In3Zr12Sc [P4/mmm] was studied in r2SCAN, where its CIE L* equals 80, its CIELAB a* equals 2, its yellowness (b*) equals 3 and its chroma C* equals 4.
Within r2SCAN, Ti2Pb2K2O7 [P-3] is found to have an average Bader charge of K of 0.87 e, an average Bader charge of Pb of 1.24 e, an average Bader charge of Ti of 2.22 e and an average Bader charge of O of -1.24 e.
Within r2SCAN+rVV10, Y3Sc(OH)12 [Pm] is found to have a density of 3.73 g/cm³, an energy above the convex hull of competing phases of 28 meV atom⁻¹ and a cohesive energy of 4.95 eV atom⁻¹.
Ba4Pt2In3 [C2/m] was studied in r2SCAN, where its spectral extent of optical hyperbolicity equals 0.00 eV and its mean ε2 over 800–2500 nm (interband only, no Drude term) equals 32.
MoNb4CN4 [P3m1] was studied in r2SCAN+D3(BJ)-ATM+SOC, where its near-Fermi-level density of states (DOS, window half-width ≈ 0.4 eV) equals 0.167 states/eV per atom.
Bi4Ir4TeSe3 [R3] was studied in HISS, where its computed smallest direct gap equals 1.833 eV, its harmonic mean of the directional hole effective masses equals 0.274 m_e, its Voigt–Reuss–Hill shear modulus equals 87.97 GPa, its VRH-averaged elastic modulus E equals 217.6 GPa, its C11 equals 255.8 GPa and its C12 equals 82.37 GPa.
the TiB/InP (100) contact was studied in r2SCAN with HSE06 band edges (remark: this method failed its lab check), where its n-type SBH equals 0.55 eV and its p-type SBH equals 0.78 eV.
Mg2Pd9Sn [I4mm] was studied in r2SCAN, where its ΔE_f equals -0.47 eV atom⁻¹.
Within r2SCAN, M'-type gadolinium tantalate is found to have a net magnetization of 0.00 μB/atom. Experimentally, GdTaO4 (C2/c) has a saturation moment per atom of 1.147 μB (powder, saturating magnetisation at 2 K and 9 T).
Within r2SCAN, the (001) facet of tungsten diarsenide [C2/m] (As termination above W) is found to have an outward shift δz of outer As atoms with respect to mid-slab of -0.24 Å.
Sc2Ni2Al [C2/c] was studied in r2SCAN, where its bulk modulus B equals 114 GPa.
Within r2SCAN, the N 1s core level of Pd(NO3)2 [P21/c] (reference: TiN, in space group 225) is found to have a VBM-referenced binding energy (BE) of 404.82 eV and an initial-state BE shift of 5.76 eV.
The (001) facet of Pd2RhV2 [I4/mmm] (9.4 Å slab) was studied in vdW-DF-cx, where its workfunction equals 4.41 eV.
Within r2SCAN, gadolinium aluminate [R-3c] is found to have a ∂E_g/∂p of 13.2 meV/GPa, a computed hydrostatic deformation potential of the gap (dE_g/dlnV) of -2.77 eV, a computed change in the smallest direct energy gap per unit volumetric strain of -3.01 eV, a normalized volume derivative of the magnetic moment, (V/M)(dM/dV) of 0.02 and a bulk modulus B of 210 GPa. When GdAlO3 (orthorhombic perovskite, Pnma) is measured, the bulk modulus is 191 GPa (single crystal, single-crystal XRD).
Within HSE06, Al4CoAg3 [P4/mmm] is found to have a near-Fermi-level density of states (DOS, window half-width ≈ 0.2 eV) of 0.214 states/eV per atom, a spin polarization near the Fermi level of 4.38 % and a largest single-site spin moment (m_max) of 1.293 μB.
Ga2InRhSc3Ge2 [Amm2] was studied in r2SCAN, where its optical absorption per unit volume of a small spherical particle in water between 400 and 700 nm equals 9.7 μm²/μm³ and its optical absorption per unit volume of a small spherical particle in water between 700 and 1350 nm equals 3.5 μm²/μm³.
Within PBEsol, Zn2CsI5 [C2] is found to have an average electron effective mass of 0.32 m_e.
A Cd-on-Zn substitution in ZnPt6Sc [P4/mmm] (sublattice concentration 1/4) was studied in HSE06, where its near-Fermi-level density of states (DOS, window half-width ≈ 0.4 eV) equals 0.570 states/eV per atom.
Within r2SCAN, Sn2NiTi5 [Pm] is found to have a plasma frequency ω_p of 1.19 eV, a square root of the mean-square Fermi velocity of 1.43 ×10⁵ m/s, a ρλ of 51.8 ×10⁻¹⁶ Ω m², a smallest principal plasma frequency of 0.51 eV, a plasma frequency along the direction where it is highest of 1.68 eV and a resistivity–mean free path product along the best axis of 26.5 ×10⁻¹⁶ Ω m².
Pt3CoCa2 [R-3m] was studied in PBEsol+DMFT (remark: not the ground state), where its largest long-lived d-shell local moment in the paramagnetic state equals 0.972 μB, its max. d-shell μ_inst equals 1.629 μB and its quasiparticle mass enhancement equals 1.920.
BaNi2Sn2O7 [I4/mmm] was studied in r2SCAN+U shifted to the HSE06 gap, where its direct absorption edge (α = 1 μm⁻¹) equals 3.67 eV, its computed energy difference ΔE (absorption onset minus band gap) equals 0.68 eV, its direct absorption edge (α = 10 μm⁻¹) equals 5.13 eV, its α_dir(589 nm) equals 0.00 per μm and its ideal PCE at 0.5 μm absorber thickness (direct transitions only) equals 0.6 %.
Within r2SCAN+rVV10, CuCs2SbBr6 [Fm-3m] is found to have an electron DOS mass m_de of 0.70 m_e, an electron effective density of states (Nc) at 300 K of 1.5e+19 cm⁻³, a splitting between the lowest and second-lowest conduction bands of 2.24 eV, a m_h* of 0.38 m_e, a DOS effective mass m*_DOS (holes) of 1.1 m_e and an effective DOS N_v (T = 300 K) of 2.7e+19 cm⁻³.
rutile molybdenum dioxide [P4_2/mnm] (-1.5% isotropic strain within the (110) plane) was studied in HSE06, where its near-Fermi-level density of states (DOS, window half-width ≈ 0.2 eV) equals 0.084 states/eV per atom, its spin polarization near the Fermi level equals 100 % and its largest single-site spin moment (m_max) equals 1.395 μB.
Within r2SCAN, Cu3Ni7 [C2/m] is found to have a μ_0M_s of 0.44 T and a spin polarisation P(E_F) of -60 %. In experiments on Cu0.3Ni0.7 (alloy), the saturation magnetisation is 0.17 T (150 K, 23.4 nm thick film, at 4.5 kOe, polarized neutron reflectometry).